Simulation summary

LDA gives chalcopyrite copper gallium ditelluride (I-42d, no. 122) a V/N of 25.8 Å³/atom.

MACE-MPA-0 (machine-learned potential) predicts that ZrGeC2 (R3m) has a V/N of 14.4 Å³/atom.

r2SCAN+rVV10 gives KBr3 (R-3m) a V/N of 31.7 Å³/atom.

optB88-vdW gives α-scandium a V/N of 24.1 Å³/atom. Experimentally, Sc (P63/mmc) has a volume of 24.81 Å³/atom (diffraction).

r²SCAN gives Al<sub>2</sub>ReO<sub>6</sub> (P-31m, no. 162) a V/N of 9.2 Å³/atom.

revPBE predicts that In<sub>2</sub>GaAs<sub>3</sub> (Imm2, no. 44) has a V/N of 28.6 Å³/atom.

rigid-ion Morse (force field) predicts that magnesium aluminium oxide spinel (Fd-3m, no. 227) (pressure: 4.5 GPa) has a V/N of 9.2 Å³/atom. Measurements on MgAl2O4 (Fd-3m) at ambient pressure find a volume of 9.87 Å³/atom (diffraction).

r²SCAN predicts that LaTaRu<sub>4</sub>Ge<sub>3</sub> (I4mm, no. 107) has a V/N of 16.9 Å³/atom.

r²SCAN predicts that Sr<sub>3</sub>H<sub>4</sub>(BH<sub>4</sub>)<sub>2</sub> (C2/m, no. 12) has a V/N of 11.2 Å³/atom.

r²SCAN predicts that Gd2Co2Ru3Ga9 (I4/mmm) has a V/N of 15.7 Å³/atom.

GFN1-xTB (tight binding) predicts that ordered In<sub>0.25</sub>Ga<sub>0.75</sub>P (P-4m2, no. 115) has a V/N of 23.1 Å³/atom.

GGA-PBEsol gives GaBP<sub>2</sub> (R3m, no. 160) a V/N of 15.6 Å³/atom.

GGA-PBEsol gives CsCl-type IrAl a V/N of 13.4 Å³/atom.

r2SCAN+rVV10 predicts that perovskite potassium trifluoromagnesate has a V/N of 12.4 Å³/atom. Experimentally, it has a volume of 12.70 Å³/atom (diffraction).

PW91 predicts that B1 magnesium monosulfide (pressure: 10 GPa) has a V/N of 16.1 Å³/atom. In the lab, MgS (Fm-3m) at ambient pressure shows a volume of 17.61 Å³/atom (diffraction).

r²SCAN gives γ-titanium monoaluminide (P4/mmm, no. 123) a V/N of 16.1 Å³/atom.

GGA-PBE predicts that AuGa2 (Fm-3m) (-1.5% uniaxial strain along [001]) has a V/N of 19.8 Å³/atom. When unstrained AuGa2 (Fm-3m) is measured, the volume is 18.57 Å³/atom (diffraction).

GGA-PBEsol gives anti-CdCl2-type dicesium oxide (pressure: 1.5 GPa) a V/N of 29.7 Å³/atom. As measured, Cs2O (R-3m) at ambient pressure has a volume of 33.10 Å³/atom (diffraction).

rigid-ion Morse (force field) gives alpha-LiAlO2 (R-3m) (+1.6% biaxial strain in the (11-20) plane) a V/N of 8.1 Å³/atom. When unstrained LiAlO2 (P41212) is measured, the volume is 10.52 Å³/atom (diffraction).

GGA-PBEsol gives InAl<sub>2</sub>P<sub>3</sub> (I-4m2, no. 119) a V/N of 22.0 Å³/atom.

HSE06+D3 gives UTeO<sub>6</sub> (P2<sub>1</sub>/c, no. 14) a V/N of 14.1 Å³/atom.

r2SCAN+U gives lepidocrocite (iron(III) oxyhydroxide) (Cmcm, no. 63) a V/N of 8.8 Å³/atom. Measurements on FeO2H (Cmcm) find a volume of 9.26 Å³/atom (diffraction).

r2SCAN+rVV10 gives dichlorodioxomolybdenum(VI) (MoO<sub>2</sub>Cl<sub>2</sub>) (Cmc2<sub>1</sub>, no. 36) a V/N of 20.4 Å³/atom.

LDA gives ε-dititanium nitride (ε<sub>biax</sub> = +2.4% in the (001) plane) a V/N of 12.3 Å³/atom. As measured, unstrained Ti2N (P42/mnm) has a volume of 12.37 Å³/atom (diffraction).

r2SCAN+rVV10 predicts that Br<sub>2</sub>·H<sub>2</sub>O (C2/c, no. 15) has a V/N of 17.8 Å³/atom.

GGA-PBE predicts that Zr3O (R-3c) has a V/N of 18.1 Å³/atom. In the lab, it shows a volume of 17.83 Å³/atom (diffraction).

LDA predicts that anhydrous beryllium sulfate (BeSO<sub>4</sub>) (I-4, no. 82) (ε<sub>biax</sub> = -1% in the (001) plane) has a V/N of 11.1 Å³/atom. Experiment gives unstrained BeSO4 (I-4) a volume of 11.59 Å³/atom (diffraction).

Stillinger-Weber (force field) predicts that zinc-blende cadmium monosulfide has a V/N of 24.8 Å³/atom. In the lab, it shows a volume of 24.81 Å³/atom (diffraction).

r²SCAN predicts that chalcopyrite copper aluminium disulphide has a V/N of 18.4 Å³/atom. In the lab, CuAlS2 (I-42d) shows a volume of 18.57 Å³/atom (diffraction).

r2SCAN+U gives Mn3Fe2GeO8 (R3m) a V/N of 11.1 Å³/atom.

r²SCAN predicts that ErScO<sub>3</sub> (R-3, no. 148) has a V/N of 12.8 Å³/atom.

r2SCAN+rVV10 gives Li<sub>2</sub>PdAt<sub>6</sub> (P-31m, no. 162) a V/N of 34.8 Å³/atom.